Computed values

Within HSE06, melt-quenched amorphous SiTaYAlOx (Si:Ta:Y:Al = 65:13:12:10) (remark: a learned potential made the glass) is found to have a computed gap with tail states of 5.140 eV.

Within r²SCAN, In3O4 (indium oxide) (P1, No. 1) is found to have a density of 6.96 g/cm³, an energy above competing phases of 143 meV/atom, a cohesive energy of 4.27 eV/atom and a states at Fermi level of 0.05 per eV per atom.

Within PBEsol+SOC, Ruddlesden-Popper Ba2ZrO4 (I4/mmm) (remark: doubtful) is found to have an electron effective mass of 0.52 m_e.

CdCl2O2Sr2 (C2/m, No. 12) was studied in r²SCAN + SOC, where its valence spin splitting equals 0.00 meV, its valence spin splitting coefficient α equals 0.00 eV Å, its conduction spin splitting equals 0.00 meV and its conduction spin splitting coefficient α equals 0.00 eV Å.

CaSn3Se4 (calcium tin selenide) (Cmmm, No. 65) was studied in r²SCAN+rVV10, where its sunlight absorbed by an opaque piece equals 54 %, its daylight through a 10 nm film equals 22 %, its width of hyperbolic range equals 0.00 eV and its mean interband ε2 from 800 to 2500 nm equals 8.4.

Within r²SCAN+rVV10, Ba2MnSe3 (barium manganese selenide) (Pnma, No. 62) is found to have a formation energy of -1.94 eV/atom.

Within r²SCAN, the Ca-Pb compound CaPb (P4/mmm, No. 123) is found to have an interband ε2 (3 eV) of 9.2 and an interband ε2 (5 eV) of 5.9.

K2LaBiTe4 (potassium lanthanum bismuth telluride) (P2/m, No. 10) (temperature: 300 K) was studied in r²SCAN+rVV10, where its frequency below which heat is carried in 100 nm grains (50%) equals 40 cm-1 and its frequency below which heat is carried in 100 nm grains (90%) equals 98 cm-1.

Within r²SCAN, U2ReSi3 (P63/mmc) is found to have a mean interband ε2 from 800 to 2500 nm of 41.

ScNbO4 (scandium niobium oxide) (Pnc2, No. 30) was studied in r²SCAN, where its nearest neighbours (Nb–O) equals 1.88 Å and its nearest neighbours (Sc–O) equals 2.09 Å.

tetragonal MoNd2O6 (I4_1/acd, No. 142) was studied in r²SCAN, where its vibrational free energy (50 K) equals 64 meV/atom, its vibrational free energy (100 K) equals 62 meV/atom, its vibrational free energy (200 K) equals 51 meV/atom, its vibrational free energy (298 K) equals 32 meV/atom, its vibrational free energy (600 K) equals -62 meV/atom and its vibrational free energy (1000 K) equals -242 meV/atom.

In2SiTe (I-42d, No. 122) was studied in r²SCAN+rVV10, where its bulk modulus equals 48 GPa.

Mg5In (Cmmm) was studied in r²SCAN, where its shear modulus equals 22.4 GPa, its Young's modulus equals 57.3 GPa, its Poisson ratio equals 0.28, its density equals 2.92 g/cm³, its hydrostatic bulk modulus equals 42.7 GPa and its universal anisotropy index equals 0.19.

Within r²SCAN shifted to the HSE06 gap, Li6Pt2O7 (lithium platinum oxide) (P-1, No. 2) is found to have a refractive index at long wavelengths of 2.17, an electronic permittivity of 4.70, a refractive index at 589 nm of 2.27, a birefringence at long wavelengths of 0.183, a birefringence at 589 nm of 0.236 and a Abbe number of 13.

Within GLLB-SC, chalcopyrite P2SnZn (+2.4% (100) biaxial strain, out-of-plane dimension fixed) is found to have a computed smallest direct gap of 1.188 eV. Experimentally, unstrained P2SnZn (I-42d) has a band gap of 1.66 eV.

chalcopyrite As2SiZn (I-42d, No. 122) (donors: 5, acceptors: 5, bias: 0.6) was studied in Kwant, on bands from HSE06 with spin-orbit coupling, where its tunnelling current at a reverse bias of 0.6 V equals 1.9 log₁₀ of A/cm², its tunnelling resistance at zero bias equals 2.4 log₁₀ of Ω cm² and its peak forward tunnelling current equals -4.1 log₁₀ of A/cm².

Tm4S3 (thulium sulfide) (Pm-3m, No. 221) was studied in isotropic Eliashberg theory in r²SCAN, where its superconducting temperature by isotropic Eliashberg theory equals 1.2 K.

Sm8RhPd7Sb16 (I-4m2) was studied in PBEsol, where its formation energy equals -0.86 eV/atom.

Within r²SCAN+rVV10, Tl3TbTm2Se6 (thallium terbium thulium selenide) (C2/m, No. 12) is found to have a volume of 28.0 Å³/atom.

Na3SbTe3 (P2_13, No. 198) was studied in r²SCAN+rVV10, where its formation energy equals -0.77 eV/atom.

Within r²SCAN+rVV10, Y6Bi3SbTe2 (C2/m) is found to have a colour CIELAB (L*) of 67, a colour CIELAB (a*) of -2, a colour CIELAB (b*) of -2 and a colour CIELAB (C*) of 2.

Within r²SCAN, ThCu2Ge2 (thorium copper germanide) (I4/mmm, No. 139) is found to have a mean Bader basin volume (Th) of 22.4 Å³, a mean Bader basin volume (Cu) of 13.9 Å³ and a mean Bader basin volume (Ge) of 18.8 Å³.

Within r²SCAN+U, FrCoF4 (P-1) is found to have an energy above hull of 23 meV/atom, a density of 5.33 g/cm³ and a formation energy with spin-orbit coupling of -2.483 eV/atom.

AsB8P6Sb (Amm2, No. 38) (-3.6% uniaxial strain parallel to [001]) was studied in GLLB-SC, where its computed smallest direct gap equals 1.060 eV.

C5H13N3O3 (P-1, No. 2) was studied in r²SCAN+rVV10, where its electrons per atom (filled shells, C 2p) equals 2.9, its band centre from the valence band top (filled shells, C 2p) equals -4.08 eV, its electrons per atom (filled shells, H 1s) equals 0.7, its band centre from the valence band top (filled shells, H 1s) equals -5.06 eV, its electrons per atom (filled shells, O 2p) equals 4.5 and its band centre from the valence band top (filled shells, O 2p) equals -2.87 eV.

Within r²SCAN, Ga2Ti5N3 (gallium titanium nitride) (R-3m, No. 166) is found to have an absorption of a small sphere in water (400 to 700 nm) of 17 μm²/μm³ and an absorption of a small sphere in water (700 to 1350 nm) of 4.2 μm²/μm³.

Within r²SCAN+U shifted to the HSE06 gap, Li5Fe3Sn2O10 (P-1) is found to have a computed onset above band gap of 0.06 eV, an onset of direct absorption at 10 per μm of 1.71 eV, a direct absorption at 589 nm of 0.46 per μm and an efficiency of an ideal solar cell 0.5 μm thick by direct absorption of 16.7 %.

β-pyrochlore O6Os2Rb was studied in r²SCAN+D4, where its lattice constant a equals 10.096 Å. As measured, it has a = 10.108 Å (2 K, diffraction).

Interstitial N in Ga3AlN4 (Pm) (in the growth that favours it most) was studied in r²SCAN with HSE06 band edges (remark: further charges may be stable), where its formation energy with Fermi level in mid gap equals 5.45 eV.

Within r²SCAN + SOC, the Mn-Ni compound MnNi7 (Fm-3m, No. 225) is found to have an orbital moments (spins along a, Mn) of 0.009 μB.

FeLa2O7Sb (Imma, No. 74) was studied in r²SCAN+U, where its elastic constant (C44) equals 82.8 GPa, its elastic constant (C55) equals 92.1 GPa and its elastic constant (C66) equals 75.6 GPa.

Within r²SCAN, the (10-10) facet of Ca3Ga3O14SbSi2 (P321, No. 150) (terminated by O over Ca) is found to have an outer atoms move out from slab middle (O) of -0.12 Å.